First-principles data

[r2SCAN+rVV10] PuAgBaSe3 (space group Cmcm): VB effective density of states at room temperature = 1.2e+19 per cm³, spacing between the uppermost valence band and the next one of like spin = 0.28 eV, depth of the opposite-spin valence-band top below the VBM = 1.04 eV
[TASK] chalcopyrite AlCuSe2 (space group I-42d), single point on the r2SCAN geometry: theoretical minimum direct band gap = 2.34 eV [experiment: band gap 2.65 eV]
[hybrid DFT (HSE06)] Ba4Ga2O7 (space group P21/c), interstitial H: (-/+) defect level above the top of the valence band = 3.46 eV, (-/+) defect level below the bottom of the conduction band = 1.58 eV
[PBE0] Cs3H2F (space group P-3m1): theoretical minimum vertical band gap = 4.639 eV, median of the optical transition energies = 12.68 eV
[DFT (r2SCAN)] Co2TaTi (space group P4/mmm): absorption cross section per particle volume (C_abs/V) for a small sphere immersed in water, 400 to 700 nm = 8.9 μm²/μm³, absorption cross section per particle volume (C_abs/V) for a small sphere immersed in water, 700 to 1350 nm = 5.7 μm²/μm³
[WC] Cu3SrO4 (space group Cmmm): density of electronic states g(E) within roughly 0.4 eV on either side of the Fermi level = 0.382 states/eV per atom, highest spin moment of any atom = 0.000 μ_B
[r2SCAN+U] LaCoTcO6 (space group P312): volume per atom = 12.6 Å³/atom
[r2SCAN with HSE06 band edges] Ru on InAlAs2(110) (remark: this method failed a lab check: a barrier's change between two contacts on one III–V crystal; this method failed a lab check: a barrier's change between two nitrides or other such compounds on Si or Ge): Schottky barrier Φn = 0.202 eV, Schottky barrier Φp = 1.16 eV
[DFT (r2SCAN)] Zn12Sm (space group I4/mmm): dω/dP of the highest-frequency phonon = 5.3 cm-1/GPa, Grüneisen parameter of the highest-frequency mode = 1.92, lowest Grüneisen parameter among modes from 50 cm-1 upward = 1.5, B0 = 93 GPa
[DFT (r2SCAN)] Ta3Ni2Ga (space group C2/m): calculated density = 13.89 g cm⁻³, energy relative to competing phases = 12 meV per atom, energy of cohesion = 6.32 eV per atom, electronic DOS g(EF) = 0.80 per eV per atom
[DFT (r2SCAN)] Ir2Co8Fe (space group C2/m): Fe 3d PDOS at EF (states/eV/Fe atom) = 0.47, Co 3d PDOS at EF (states/eV/Co atom) = 0.71, Ir 5d PDOS at EF (states/eV/Ir atom) = 0.68
[DFT (r2SCAN)] Mg5Se2Te3 (space group I-4m2), under uniaxial strain of +1.6% in the [001] direction: volume per atom = 30.7 Å³/atom
[DFT (r2SCAN)] SrY2Si3O10 (space group P21/m): calculated density = 4.01 g cm⁻³
[hybrid DFT (HSE06)] Cs5PdAs2 (space group P63/mmc): highest Pd on-site moment magnitude within atom-centered spheres = 0.26 μ_B, highest As on-site moment magnitude within atom-centered spheres = 0.14 μ_B
[DFT (r2SCAN)] Ca3Ga3Ge3O14 (space group P321): ħω_p = 0.66 eV, rms Fermi velocity ⟨v_F²⟩^(1/2) = 0.78 ×10⁵ m/s, resistivity–mean free path product (ρλ) = 96.2 ×10⁻¹⁶ Ω m², ħω_p,min = 0.34 eV, highest plasma frequency ωp in any direction = 1.03 eV, figure of merit ρλ along the optimal transport axis = 41.0 ×10⁻¹⁶ Ω m²
[DFT (r2SCAN)] W2NbO6 (space group P42/mnm): volume per atom = 11.3 Å³/atom
[r2SCAN+rVV10] Sn2Zn2As3P (space group C2), at 300 kelvin: 50% thermal conductivity accumulation frequency = 39 cm^-1, 90% thermal conductivity accumulation frequency = 89 cm^-1
[DFT (PBEsol)] Pd2SrBaGe6 (space group Amm2): calculated density = 7.013 g cm⁻³, nearest-neighbor distance averaged over all atoms = 2.671 Å, lattice constant a = 6.362 Å, unit-cell parameter b = 6.368 Å, unit-cell edge length c = 10.21 Å, average nearest-neighbor distance around Ba (CN = 17) = 3.433 Å
[PBEsol+DMFT] FeB2 (10-10) (space group P63/mmc), film thickness 7.2 Å: theoretical bandgap = 0.00 eV
[DFT (PBEsol)] YCuOS (space group R-3m): lowest Γ-point phonon frequency excluding acoustic modes (imaginary reported as negative) = 83.97 cm^-1
[DFT (r2SCAN)] Al2PdRh (111) (space group Fm-3m): E_vac − EF = 4.58 eV
[DFT (r2SCAN)] Al20Cr2U (space group Fd-3m): m(U) = 2.12 μ_B, m(Cr) = 1.80 μ_B
[DFT (r2SCAN)] Rh4YGe2 (001) (space group P42/mnm), film thickness 5.8 Å: density of electronic states g(E) within roughly 0.2 eV on either side of the Fermi level = 0.920 states/eV per atom
[HSE06+SOC] Y3PO3 (space group C2/m), electrons: S (300 K, doping 1e+18 cm⁻³) = -668 uV/K, S (300 K, doping 1e+19 cm⁻³) = -470 uV/K, S (300 K, doping 1e+20 cm⁻³) = -281 uV/K, S (300 K, doping 1e+21 cm⁻³) = -130 uV/K
[DFT (r2SCAN)] NbCrBa2O6 (space group Fm-3m), Co_Cr defect, 1 of 4 replaced (remark: not the ground state; doubtful: the moment doesn't fit the electron count, so bands are partly filled on this k-mesh): net magnetic moment of the simulation cell (spin only) = 12.72 μ_B, highest spin moment of any atom = 3.017 μ_B
[DFT (r2SCAN)] In2Si2O7 (space group C2/m): static εr = 8.7
[optB88-vdW] VZr2Sb (space group P4/mmm), at the lattice parameters of Zr2NbSb: density of electronic states g(E) within roughly 0.2 eV on either side of the Fermi level = 0.858 states/eV per atom, Fermi velocity averaged over the Fermi surface = 2.854 10⁵ m/s
[DFT (r2SCAN)] SnFe3Hf2 (space group P63/mmc): 5d orbital population per Hf atom (occupied states) = 3.1, Hf 5d-band center vs. EF (occupied states) = -2.34 eV, 3d orbital population per Fe atom (occupied states) = 6.8, Fe 3d-band center vs. EF (occupied states) = -2.54 eV, 5s orbital population per Sn atom (occupied states) = 1.3, Sn 5s-band center vs. EF (occupied states) = -8.78 eV
[r2SCAN with HSE06 band edges] hafnium silicate covered by calcium (remark: a learned potential made the glass; doubtful): Schottky barrier Φp = 5.15 eV
[r2SCAN+rVV10] BaSiS3 (space group C2/c): bulk elastic modulus = 34 GPa
[DFT (r2SCAN)] HoNbB4 (space group Pbam), (211) surface (remark: on (211), N next to Ho and Nb, H to B and Ho): energy of dissociatively adsorbed NH3 with adjacent fragments, using the r²SCAN functional = -2.55 eV
[DFT (r2SCAN)] Mg5BaGe2 (space group Immm): average interband dielectric loss factor ε″ over the 800–2500 nm band = 25